First-principles data

Zr4Cu3N4S4 (R-3m)
functional: r²SCAN
atomic volume: 15 Å³/atom

ordered InP0.25Sb0.75 (R3m)
functional: GGA-PBEsol
atomic volume: 32 Å³/atom

TbRbS2 (R-3m)
functional: r²SCAN
atomic volume: 28 Å³/atom
experiment: volume 27.48 Å³/atom (293 K, diffraction)

La2CuIn (Fm-3m)
functional: r²SCAN
atomic volume: 28 Å³/atom

Ti2TaSiC4 (P3m1)
functional: r²SCAN+rVV10
atomic volume: 13 Å³/atom

KHI2 (R-3m)
functional: optPBE-vdW
atomic volume: 45 Å³/atom

Pd2S3 (Pmmn)
functional: rev-vdW-DF2
atomic volume: 21 Å³/atom

PdRuY4 (C2/c)
functional: r²SCAN
atomic volume: 26 Å³/atom

ordered Sc0.2In0.6Al0.2N (Imm2)
functional: r²SCAN
atomic volume: 14 Å³/atom

Rb2B3C22 (P-62m)
functional: r²SCAN
atomic volume: 15 Å³/atom

ZrBiYPbO6 (P4bm)
functional: r²SCAN+rVV10
atomic volume: 15 Å³/atom

WZrBaO6 (P-31c)
functional: r²SCAN
atomic volume: 16 Å³/atom